Computed values

[r²SCAN+U] orthorhombic MnPtCr₂O₈ (Cmmm): bulk modulus = 242 GPa
[r2SCAN] hexagonal Zr₂Ni₃Si (P6₃/mmc): interband ε2 (0.5 eV) = 85, interband ε2 (0.75 eV) = 62, interband ε2 (1 eV) = 50, interband ε2 (1.25 eV) = 29, interband ε2 (1.5 eV) = 31, interband ε2 (2 eV) = 27
[HSE06] monoclinic MoIBr₃ (C2/m): calculated band gap = 0.33 eV
[r2SCAN] rhombohedral Co₃Pt₂Fe₃ (R-3m): energy of formation = -0.12 eV/atom
[r2SCAN] monoclinic CuAl (C2/m): phonon energy below which half of the resistivity at 77 K lies = 13 meV
[MACE-MPA-0 (machine-learned potential)] rhombohedral BaLuTe₂ (R-3m) (remark: without LO-TO splitting): top optical phonon = 117 cm-1
[r2SCAN] IrPtZnGa (F-43m), 193Ir Mössbauer spectrum: isomer shift against Ir metal (Ir) = -1.24 mm/s, quadrupole splitting (Ir) = 0.00 mm/s
[r2SCAN] cubic GaAs, for T = 600 K: cubic forces at classical thermal displacements percent of harmonic = 23, four phonon percent of heat carrying phonons scattering = 18, tunnelling percent of conductivity = 1
[r²SCAN+rVV10] monoclinic Tl₅GaCl₆ (C2/m): calculated band gap = 2.28 eV
[r2SCAN] orthorhombic Sr₃Ag₂Al₉ (Immm): elastic constant (C44) = 58.6 GPa, elastic constant (C55) = 41.3 GPa, elastic constant (C66) = 62.2 GPa
[r²SCAN+rVV10] orthorhombic Sr₅In₂Bi₆ (Pbam): energy of formation = -0.86 eV/atom
[r2SCAN] NdMn2Ge2 (I4/mmm): density = 6.98 g/cm³, energy above competing phases = -121 meV/atom, states at Fermi level = 0.45 per eV per atom
[r2SCAN] tetragonal Mg₂Ni₂RuZn₅ (P4/mbm): net moment = 0.12 μB/atom
[HSE06] orthorhombic ZrTaPt₈ (Cmmm), keeping the ZrTaAu₈ lattice: calculated band gap = 0.00 eV
[MACE-MPA-0 (machine-learned potential)] gamma-Si₃N₄ (Fd-3m), (111) in-plane biaxial strain of +3% (remark: without LO-TO splitting): top optical phonon = 881 cm-1; vs measured: unstrained Si3N4 (P63/m): highest zone-centre phonon 1047 cm⁻¹ (Raman)
[HSE06] orthorhombic PtRh₂Ga (Cmmm): lowest optical phonon at the zone centre (negative if imaginary) = 43.90 cm⁻¹
[HSEsol] cubic Ni₂MnGa (Fm-3m): volume = 12.2 Å³/atom
[r2SCAN] tetragonal Hf₂Pd₃Au (P4mm): mean interband ε2 from 800 to 2500 nm = 20
[r2SCAN] orthorhombic ZrWMo (Imma): resistivity times mean free path along worst axis = 13.9 ×10⁻¹⁶ Ω m²
[r²SCAN+rVV10] tetragonal C₇H₈N₂ (I-4): energy above hull = 145 meV/atom, cohesive energy = 4.90 eV/atom, density = 1.32 g/cm³
[r2SCAN] tetragonal La₂Rh₄PdGe₃ (P-4m2): interband ε2 (3 eV) = 12, interband ε2 (5 eV) = 7.6
[r2SCAN] tetragonal NbMn₂Pt₃ (P4/mmm): sizes of spin moments (with spin-orbit coupling, Nb) = 0.19 μB, sizes of spin moments (with spin-orbit coupling, Mn) = 4.03 μB
[r2SCAN] TiMn6Sn6 (P6/mmm): electrons per atom (filled shells, Sn 5p) = 3.0, band centre from the Fermi level (filled shells, Sn 5p) = -3.32 eV
[r²SCAN+rVV10] CGeSi3 (R3m): density of states within about 0.2 eV of the Fermi level = 0.098 states/eV per atom